- AgTi4Te8 (space group F-43m): r2SCAN+rVV10 first-neighbor distance r(Ag–Te) 2.67 Å, first-neighbor distance r(Ti–Te) 2.76 Å
- glassy BC (atomic ratio B:C = 52:48, 2.981 g/cc): r2SCAN+rVV10 (remark: a learned potential made the glass; the glass is under strong stress) c_v (harmonic, 500 K) 1.45 J g⁻¹ K⁻¹, c_v (harmonic, 600 K) 1.62 J g⁻¹ K⁻¹
- Y₂AlSi₃ (space group Fmmm): r2SCAN distance between nearest silicon atoms 2.35 Å, first-neighbor distance r(Al–Si) 2.39 Å, first-neighbor distance r(Y–Si) 3.07 Å
- BaMgTiTe4 (space group I-4): r2SCAN+rVV10 density 4.66 g/cm^3, E_hull (compound itself excluded from the hull) 148 meV atom⁻¹, E_coh 3.82 eV/atom
- HfTi2Co4As4 (space group Pm): r2SCAN partial DOS of Hf 5d states at E_F per eV and Hf atom 0.26, partial DOS of Ti 3d states at E_F per eV and Ti atom 0.67, partial DOS of Co 3d states at E_F per eV and Co atom 0.59, partial DOS of As 4s states at E_F per eV and As atom 0.009, partial DOS of As 4p states at E_F per eV and As atom 0.090
- CrMn₂Ni (space group Fm-3m), +3.6% biaxial strain in the (001) plane: PET-OMat-S (machine-learned potential) wavenumber of the lowest-lying optical phonon at the Brillouin zone centre (negative if imaginary) 172.0 cm-1
- HgZn₂S₂Te (space group P3m1): HISS volume per atom 24.2 Å³ per atom
- CaCuAlGe₂ (space group I-4m2): r2SCAN Ge 4p electron count per atom (filled states) 3.4, mean energy of the filled germanium 4p states measured from the Fermi level -3.78 eV
- MgCd₂S₃ (space group Cmc2₁), (100) surface, 12.2 Å film: PBEsol surface energy γ 0.42 J/m²
- Ba₃Hf₂O₇ (space group I4/mmm), interstitial Hf, in the growth that favours it most: r2SCAN with HSE06 band edges formation energy (charge +4, Fermi level at VBM) -9.06 eV
- W₂Si (space group Fddd): MACE-MPA-0 (machine-learned potential) formation energy per atom -0.13 eV/atom
- Ag2Ni2TeO6 (space group C2/m): r2SCAN+U valence-band separation E_v1 − E_v2 within the VBM spin channel 0.03 eV
- ZrMo3B2C2 (space group Amm2): r2SCAN incompressibility 290 GPa
- PdCuZn (space group P21/m): r2SCAN real part ε_1 of the complex permittivity for 633 nm light -7.7, imaginary relative permittivity (2nk) at 633 nm 13
- TiCrSi₃C₅ (space group P3m1): SevenNet-0 (machine-learned potential) wavenumber of the lowest-lying optical phonon at the Brillouin zone centre (negative if imaginary) 77.91 cm-1
- Sr₂PbMnCl₈ (space group P2/m): r2SCAN+U+rVV10 distance to the convex hull 75 meV atom⁻¹, density 3.43 g/cm^3, formation energy per atom including spin-orbit coupling -2.083 eV/atom
- Y₂Co₁₂P₇ (space group P-6): r2SCAN partial DOS of Y 4d states at E_F per eV and Y atom 0.31, partial DOS of Co 3d states at E_F per eV and Co atom 0.38, partial DOS of P 3p states at E_F per eV and P atom 0.18
- VIr (space group Cmcm): PET-OMat-S (machine-learned potential) volume per atom 13.9 Å³ per atom [experiment: VIr (P4/mmm): volume 14.00 Å³/atom (diffraction)]
- Re2P (space group Pnma): r2SCAN+D3 C33 543 GPa, C44 232 GPa, C66 194 GPa
- Ca₄Mg₃In (space group R-3m): r2SCAN CIELAB lightness 83, CIE a* -3, CIE 1976 b* coordinate 3, chroma C* 4
- Mg₅PdIn₆ (space group Immm): r2SCAN R at λ = 450 nm 80 %, R at λ = 550 nm 79 %, R at λ = 633 nm 74 %, R at λ = 650 nm 73 %
- LaMg₂TaN₄ (space group I-42m): PBEsol, at the ground state's structure estimated E_C − E_5d(Ce³⁺) 0.11 eV
- CdZn₂O₃ (space group Imm2), gap: HSE06, wavelength: 589, thickness: 500: r2SCAN+rVV10 with independent particles and HSE06's gap, where absorption reaches 1 per μm E(α = 1 μm⁻¹) 1.72 eV
- La2GeAt2 (space group P-3m1): r2SCAN+rVV10 volume per atom 39.0 Å³ per atom